First-principles data

Q: What does DFT (r2SCAN) give for Ba2Ge (space group Fm-3m)?
A: The magnetization M is 0.00 μB per atom.

Q: What does DFT (r2SCAN) give for trigonal F₆IrLa (space group P3̄1c)?
A: The energy spacing of the two uppermost valence bands is 0.00 eV.

Q: What does r2SCAN+U+rVV10 give for monoclinic Br₆CrGd (space group C2)?
A: The energy above the ground-state hull is 38 meV per atom and the crystallographic density Dx is 4.65 g/cc.

Q: What does HSE06 + spin-orbit coupling give for holes in chalcopyrite LiInSe2 (space group I-42d)?
A: The absolute Seebeck coefficient S(T = 300 K) at doping level N = 1e+18 cm⁻³ is 517 μV/K, the absolute Seebeck coefficient S(T = 300 K) at doping level N = 1e+19 cm⁻³ is 326 μV/K, the absolute Seebeck coefficient S(T = 300 K) at doping level N = 1e+20 cm⁻³ is 161 μV/K and the absolute Seebeck coefficient S(T = 300 K) at doping level N = 1e+21 cm⁻³ is 52 μV/K.

Q: What does DFT (r2SCAN) give for tetragonal Ga₄In₃ (space group I4/mmm)?
A: The nearest-neighbour Ga–Ga distance is 2.83 Å and the first-neighbor distance r(In–Ga) is 3.12 Å.

Q: What does r2SCAN + spin-orbit coupling give for conduction electrons in triclinic AuPS₄ (space group P1̄) (remark: The undoped crystal's own electrons and holes change the coefficient by 10 μV/K or more up to 10¹⁸ per cm³ at 900 K, and the second set's often at heavier doping and lower temperature too. Those values hang on the gap, and on giving electrons and holes the same relaxation time. r2SCAN usually makes a gap too narrow. HSE06 gives these bands a gap of 1.90 eV)?
A: The absolute Seebeck coefficient S(T = 900 K) at doping level N = 1e+18 cm⁻³ is -673 μV/K, the absolute Seebeck coefficient S(T = 900 K) at doping level N = 1e+19 cm⁻³ is -511 μV/K, the absolute Seebeck coefficient S(T = 900 K) at doping level N = 1e+20 cm⁻³ is -316 μV/K and the absolute Seebeck coefficient S(T = 900 K) at doping level N = 1e+21 cm⁻³ is -139 μV/K.

Q: What does r2SCAN+rVV10 give for monoclinic C₇H₅I₂O₂Re (space group C2/m)?
A: The formation energy per atom is -0.21 eV per atom.

Task: estimate the r2SCAN+U result for Ba2Ni(BO3)2 (space group C2/m).
Answer: root-mean-square displacement of Ba along one axis at 0 K 0.037 Å, root-mean-square displacement of Ni along one axis at 0 K 0.042 Å, root-mean-square displacement of B along one axis at 0 K 0.053 Å and root-mean-square displacement of O along one axis at 0 K 0.060 Å

Task: estimate the HSE06 + spin-orbit coupling result for holes in SrVO2(PO4) (space group P21/c) (remark: The holes are so heavy that they may hop rather than move in bands, which the calculation assumes).
Answer: absolute Seebeck coefficient S(T = 600 K) at doping level N = 1e+18 cm⁻³ 762 μV/K, absolute Seebeck coefficient S(T = 600 K) at doping level N = 1e+19 cm⁻³ 563 μV/K, absolute Seebeck coefficient S(T = 600 K) at doping level N = 1e+20 cm⁻³ 366 μV/K and absolute Seebeck coefficient S(T = 600 K) at doping level N = 1e+21 cm⁻³ 176 μV/K

Q: What does DFT (r2SCAN) give for monoclinic AgS₄Sr₂Y (space group P2/m)?
A: The r2SCAN band gap without spin-orbit coupling is 1.25 eV.

Task: estimate the hybrid DFT (HSE06) result for a N atom occupying a Se lattice site (NSe) in rhombohedral Cd₄S₃Se (space group R3m) (remark: further charges may be stable).
Answer: (0/-1) acceptor level above the valence band 0.42 eV and (0/-1) acceptor level below the conduction band 1.29 eV

Task: estimate the r2SCAN+rVV10 result for CsNaPdBi2 (space group Cmcm).
Answer: calculated band gap Eg 0.49 eV

Q: What does hybrid DFT (HSE06) give for cubic Rb₂LiCmCl₆ (space group Fm3̄m)?
A: The calculated lowest direct bandgap is 6.16 eV and the calculated band gap with SOC is 5.66 eV.

Q: What does r2SCAN+rVV10 give for monoclinic BiLa₄PS₂ (space group P2/m)?
A: The orbital-resolved DOS at EF for La 5d (eV⁻¹ per La atom) is 0.60, the orbital-resolved DOS at EF for La 4f (eV⁻¹ per La atom) is 0.11, the orbital-resolved DOS at EF for Bi 6s (eV⁻¹ per Bi atom) is 0.001, the orbital-resolved DOS at EF for Bi 6p (eV⁻¹ per Bi atom) is 0.13, the orbital-resolved DOS at EF for P 3p (eV⁻¹ per P atom) is 0.075 and the orbital-resolved DOS at EF for S 3p (eV⁻¹ per S atom) is 0.050.

Task: estimate the PET-MAD-S 1.6+D3(BJ) (machine-learned potential) result for tetragonal rutile O₂Sn (+3.6% [001]/[110] shear strain).
Answer: elastic strain energy 4.684 meV per atom and σ_shear 3.523 GPa

Q: What does DFT (r2SCAN) give for orthorhombic RhSn (space group Pnma)?
A: The second-order elastic constant C11 is 248 GPa, the second-order elastic constant C12 is 128 GPa, the second-order elastic constant C13 is 110 GPa, the second-order elastic constant C22 is 164 GPa, the second-order elastic constant C23 is 108 GPa and the second-order elastic constant C33 is 130 GPa.

Q: What does PET-OMAD-S+D3(BJ) (machine-learned potential) give for trigonal HfS₄Se₆Sn₄ (space group P3m1)?
A: The volume per atom is 22.5 Å^3/atom.

Q: What does hybrid DFT (HSE06) give for interstitial Au in Na2AuSb (space group Cmcm)?
A: The (+1/0) donor level above the valence band is 0.67 eV and the (+1/0) donor level below the conduction band is 0.00 eV.

Q: What does hybrid DFT (HSE06) give for tetragonal O₂Te (space group P4₁2₁2)?
A: The calculated lowest direct bandgap is 4.89 eV and the crystallographic density Dx is 4.97 g/cc.
In experiments on O2Te (alpha-O2Te (paratellurite), P41212), the smallest direct gap is 3.79 eV (powder, diffuse reflectance spectroscopy). In experiments on O2Te (paratellurite, P41212), the density is 5.9 g/cm³ (single crystal, 293 K).

Q: What does DFT (r2SCAN) give for monoclinic N₂O₁₁Sr₂Ti₆ (space group Cm)?
A: The volume per atom is 12.5 Å^3/atom.

Task: estimate the r2SCAN+rVV10 result for In2PaI4Cl2 (space group C2/m).
Answer: electron density-of-states effective mass 4.2 m₀, effective density of states in the conduction band at room temperature 2.2e+20 per cm³, gap to the next-higher conduction band in the same spin channel 0.01 eV, separation between the spin-up and spin-down conduction band minima 0.49 eV, density of states effective mass of holes 15 m₀ and hole effective density of states (Nv) at room temperature 1.4e+21 per cm³

Q: What does rigid-ion Morse (force field) give for calcium ferrite-type O₄Sc₂Sr (remark: without LO-TO splitting)?
A: The highest-frequency Γ mode without LO–TO splitting is 716 cm^-1.

Task: estimate the optB88-vdW result for rhombohedral GeS₂Sb₂Te₂ (space group R3m) (remark: without LO-TO splitting).
Answer: highest-frequency Γ mode without LO–TO splitting 237 cm^-1

Task: estimate the SOGGA result for monoclinic RhSc₅ (space group C2/m).
Answer: volume per atom 21.2 Å^3/atom